{"compound": "Ca2OsBiO6", "space_group": "R-3, #148", "system": "-3% isotropic strain within the (0001) plane", "method": "optB88-vdW", "magnetic moment per atom [μ_B/atom]": 0.3}
{"compound": "Ce2CuRuSi2", "space_group": "P-4m2, #115", "method": "DFT (PBEsol)", "magnetic moment per atom [μ_B/atom]": 0.2}
{"compound": "MnCoGe2", "space_group": "P2_1, #4", "method": "r2SCAN meta-GGA", "magnetic moment per atom [μ_B/atom]": 0.0}
{"compound": "Ba4LaS5", "space_group": "I4/m, #87", "method": "r²SCAN+rVV10", "magnetic moment per atom [μ_B/atom]": 0.0}
{"compound": "LaTiSbO6", "space_group": "P6322", "method": "r²SCAN+U", "magnetic moment per atom [μ_B/atom]": 0.0}
{"compound": "Ti3Nb3Sn2", "space_group": "Pmm2", "method": "r2SCAN meta-GGA", "magnetic moment per atom [μ_B/atom]": 0.4}
{"compound": "Sr2MnN3", "space_group": "P-1, #2", "method": "r2SCAN meta-GGA", "magnetic moment per atom [μ_B/atom]": 0.0}
{"compound": "FeF3·9H2O", "space_group": "R3", "method": "r²SCAN+U+rVV10", "magnetic moment per atom [μ_B/atom]": 0.2}
{"compound": "La12Ru2Pt5", "space_group": "C2/m, #12", "method": "r2SCAN meta-GGA", "magnetic moment per atom [μ_B/atom]": 0.0}
{"compound": "Bi3O2S3", "space_group": "I4/mmm", "method": "r²SCAN+rVV10", "magnetic moment per atom [μ_B/atom]": 0.0}
{"compound": "Cs2Li2PuO4", "space_group": "C2/m", "method": "r2SCAN meta-GGA", "magnetic moment per atom [μ_B/atom]": 0.0}
{"compound": "Ca3HfAs2F4", "space_group": "P-3m1, #164", "method": "r2SCAN meta-GGA", "magnetic moment per atom [μ_B/atom]": 0.0}
{"compound": "CaIn5O8", "space_group": "F-43m, #216", "method": "r2SCAN meta-GGA", "magnetic moment per atom [μ_B/atom]": 0.0}
{"compound": "Na2NpHfS4", "space_group": "P2/m, #10", "method": "r2SCAN meta-GGA", "magnetic moment per atom [μ_B/atom]": 0.0}
{"compound": "AuF4", "space_group": "Fdd2, #43", "method": "r2SCAN meta-GGA", "magnetic moment per atom [μ_B/atom]": 0.0}
{"compound": "Mn2AlInN", "space_group": "P4/mmm", "system": "on the lattice of Mn2FeInN", "method": "DFT (PBEsol)", "magnetic moment per atom [μ_B/atom]": 0.5}
{"compound": "Na2USnS4", "space_group": "P2/m, #10", "method": "r2SCAN meta-GGA", "magnetic moment per atom [μ_B/atom]": 0.0}
{"compound": "TiFeCoSi", "space_group": "F-43m", "system": "-0.75% biaxial strain in the (001) plane", "method": "WC", "magnetic moment per atom [μ_B/atom]": 0.2, "expt.": "unstrained TiFeCoSi (F-43m): saturation moment per atom 0.3108 μB (magnetometry)"}
{"compound": "WCu3", "space_group": "Pm-3m, #221", "system": "fixed WRu3 cell", "method": "r2SCAN meta-GGA", "magnetic moment per atom [μ_B/atom]": 0.5}
{"compound": "Ba2PbOs3O12", "space_group": "Cm, #8", "method": "r2SCAN meta-GGA", "magnetic moment per atom [μ_B/atom]": 0.0}
{"compound": "Sr2SnSiN4", "space_group": "P21", "method": "HSEsol", "magnetic moment per atom [μ_B/atom]": 0.0}
{"compound": "Al2Hf2O7", "space_group": "Fd-3m, #227", "method": "DFT (PBEsol)", "magnetic moment per atom [μ_B/atom]": 0.0}
{"compound": "RaLaFe2O5", "space_group": "Pbam, #55", "method": "r2SCAN meta-GGA", "magnetic moment per atom [μ_B/atom]": 0.0}
{"compound": "Rb4CeAc3S8", "space_group": "R-3m", "method": "r²SCAN+rVV10", "magnetic moment per atom [μ_B/atom]": 0.1}